| crystal | space group | system | theory | remark | result | experiment |
|---|---|---|---|---|---|---|
| tetragonal Sc4Ni3Cu | P4/mmm | - | DFT (r2SCAN) | - | real part ε1 of the complex permittivity for 633 nm light -0.96; imaginary part of the dielectric function at 633 nm 5.8 | - |
| SrYCuSe2S | Cmcm | at 300 K | DFT (r2SCAN) | - | upper cut-off frequency enclosing 50% of the integrated spectral thermal conductivity κ(ω) for 100 nm grains 57 cm-1; upper cut-off frequency enclosing 90% of the integrated spectral thermal conductivity κ(ω) for 100 nm grains 154 cm-1 | - |
| Sn3Pb3S2Se4 | C2 | - | DFT (PBEsol) | - | wavenumber of the lowest-lying optical phonon at the Brillouin zone centre (negative if imaginary) 29.83 cm-1 | - |
| monoclinic RbCuMoBr6 | C2 | - | r2SCAN+U+rVV10 | - | E_hull 58 meV per atom; ρ 4.09 g/cm³ | - |
| bismuth zirconium barium oxide glass (Bi0.61Zr0.31Ba0.08O1.615) | - | - | r2SCAN+rVV10 | a learned potential made the glass; the cells have voids | specific heat capacity in the harmonic approximation at 100 K 0.144 J g⁻¹ K⁻¹; specific heat capacity in the harmonic approximation at 150 K 0.196 J g⁻¹ K⁻¹; specific heat capacity in the harmonic approximation at 200 K 0.233 J g⁻¹ K⁻¹; specific heat capacity in the harmonic approximation at 250 K 0.260 J g⁻¹ K⁻¹; specific heat capacity in the harmonic approximation at room temperature 0.278 J g⁻¹ K⁻¹; specific heat capacity in the harmonic approximation at 400 K 0.301 J g⁻¹ K⁻¹ | - |
| trigonal ScInAlN3 | P3m1 | - | hybrid DFT (HSE06) | - | E_f -0.97 eV/atom | - |
| monoclinic CaCuGe2O6 | P2_1/c | - | r2SCAN+U | - | mean local plus induced spin moment per Cu atom 1 μB | - |
| LaCdAsSe | Pmmn | (010) surface | r2SCAN+rVV10 | - | E_surf 0.74 J/m² | - |
| orthorhombic YRuCu | Imma | (001)-plane biaxial strain: +2% | r2SCAN+SOC | - | density of electronic states g(E) within roughly 0.2 eV on either side of the Fermi level 0.657 states/eV per atom; E_strained − E_unstrained 7.447 meV per atom; average in-plane stress (σxx + σyy)/2 (tensile > 0) 3.306 GPa | - |
| monoclinic PNH3F5 | P2_1/c | - | r2SCAN+rVV10 | - | electron density-of-states effective mass 0.59 m_e; effective conduction band density of states (300 K) 1.1e+19 cm⁻³; energy separation to the next conduction band 1.49 eV; DOS effective mass m*_DOS (holes) 37 m_e; effective valence band density of states (300 K) 5.7e+21 cm⁻³; energy separation ΔE to the next valence band 0.00 eV | - |
| orthorhombic YCoO3 | - | electrons as charge carriers | HSE06 + spin-orbit coupling | - | maximum power factor divided by relaxation time at room temperature 28 ×10¹⁰ W/(m K² s); maximum power factor divided by relaxation time at 600 K 64 ×10¹⁰ W/(m K² s); maximum power factor divided by relaxation time at 900 K 91 ×10¹⁰ W/(m K² s) | - |
| tetragonal Mg5S2Te3 | I-4m2 | - | HISS | - | theoretical lowest direct bandgap 3.555 eV | - |
| monoclinic In2SbSe2 | C2/m | - | hybrid DFT (HSE06) | - | theoretical Eg (direct) 1.37 eV | - |
| orthorhombic Nb6AlPb | Pmma | - | DFT (r2SCAN) | - | E_f 0.02 eV/atom | - |
| β-Gd2B4O9 | - | (10-1) facet, outermost layer BO, subsurface O, from the bulk band edges | hybrid DFT (HSE06) | - | CBM depth below vacuum 1.09 eV | - |
| hexagonal Y5Ge3O | P6_3/mcm | - | DFT (r2SCAN) | - | E_f -1.51 eV/atom | - |
| Cr3FeCo4 | P21/m | - | DFT (r2SCAN) | - | atomic volume 10.3 A^3/atom | - |
| Au3PTe2S2 | Pc | - | DFT (PBEsol) | - | average first-shell bond length around the Au site 2.795 Å | - |
| Ag2WO4 | Pnn2 | on the HSE06 structure | HSE06 with spin-orbit coupling | - | theoretical energy band gap 3.32 eV | optical gap = 3.22 eV (at an unstated temperature, on a commercial sample) |
| monoclinic WMoS3Te | Pm | 2D slab, 1 layer thick | TASK | - | theoretical energy band gap 1.69 eV | - |
| tetragonal MnRhGa2 | P4/mmm | - | DFT (r2SCAN) | - | D(EF) 0.37 per eV per atom | - |
| Ni2RuZn | P4/mmm | - | DFT (r2SCAN) | - | width of the hyperbolic region 0.00 eV; mean imaginary dielectric constant ε₂ due to interband transitions at wavelengths of 800 to 2500 nm 61 | - |
| K3Cr4O12(PO4) | Cc | - | DFT (r2SCAN) | - | E_hull 18 meV per atom; atomization energy per atom 4.72 eV/atom; ρ 2.61 g/cm³ | - |
| orthorhombic BaB2Se6 | Cmce | holes | r2SCAN + spin-orbit coupling | - | thermopower at 600 K for a doping level of 1e+18 cm⁻³ 581 μV/K; thermopower at 600 K for a doping level of 1e+19 cm⁻³ 384 μV/K; thermopower at 600 K for a doping level of 1e+20 cm⁻³ 204 μV/K; thermopower at 600 K for a doping level of 1e+21 cm⁻³ 76 μV/K | - |